DFT results

AuI [Cmme, no. 67]
functional: HSE06 hybrid DFT
computed band gap: 1.9 eV

RhIn₃ [Pm3̄m, no. 221]
functional: DFT (PBE)
remark: doubtful
DOS within ~0.2 eV of EF: 0.683 states/eV per atom

Y₂SiCl₂ [R3̄m, no. 166], temperature: 600, bands: hse06, carriers: electrons, doping: 20
functional: r²SCAN's bands fitted to HSE06's (with spin-orbit coupling)
HSE06+SOC band gap of the bands used: 0.34 eV

rhombohedral CsGeCl₃ [R3m, no. 160]
functional: r2SCAN meta-GGA
mass per unit volume: 3.20 g cm⁻³
energy relative to competing phases: -25 meV per atom
atomization energy per atom: 3.23 eV per atom
lab value: CsGeCl3 (hexagonal): density = 3.15 g/cm³ (298 K)

Zr₂Ta₃Si₄(001) surface [P2₁/c, no. 14]
functional: r²SCAN+rVV10
surface energy γ: 2.8 J/m²

NiMn₂NbO₆ [P1, no. 1]
functional: r2SCAN meta-GGA
computed band gap: 0.7 eV

NiSi [Pmmn, no. 59]
functional: DFT (PBE)
computed band gap: 0.0 eV
lab value: NiSi (Pnma): band gap = 0 eV (a metal, no gap)

calcite (CaCO₃)
functional: HSE06@PBE
computed band gap: 7.2 eV

rutile SnO₂ [P4₂/mnm, no. 136], -3% biaxial strain in the (001) plane
functional: DFT (PBEsol)
ε⊥ (normal to the (001) plane): 2.409 %

Zr₂ZnGa₇ [P4mm, no. 99], no spin
functional: DFT (PBE)
mass per unit volume: 6.80 g cm⁻³
atomization energy per atom: 3.55 eV per atom
DOS at EF: 0.33 per eV per atom

NaGa(CO₃)(OH)₂ [Imma, no. 74]
functional: r²SCAN+rVV10
mass per unit volume: 3.11 g cm⁻³
energy relative to competing phases: 8 meV per atom
atomization energy per atom: 4.76 eV per atom

Hf₃SeS₅ [P31m, no. 157], 2D sheet, 1 layer
functional: PET-OMAD-S+D3(BJ) (machine-learned potential)
energy of cleavage: 0.7 J/m²

Zr₂BBi [P6₃/mmc, no. 194]
functional: DFT (PBEsol)
computed band gap: 0.0 eV

TiCd [P4/nmm, no. 129]
functional: r2SCAN meta-GGA
maximum local moment m_max: 0.53 μ_B
magnetization: 0.00 T
magnitude of the spin polarization at the Fermi level: 0.0 %
lowest energy among non-FM spin configurations, referenced to FM: -4 meV per magnetic atom

ZrTaNi₂Be₂ [P6̄2m, no. 189]
functional: r2SCAN meta-GGA
compression modulus: 168 GPa

La₂U₃O₁₂ [P3̄m1, no. 164]
functional: r2SCAN meta-GGA
shear modulus: 48.5 GPa
Young's modulus of elasticity: 133 GPa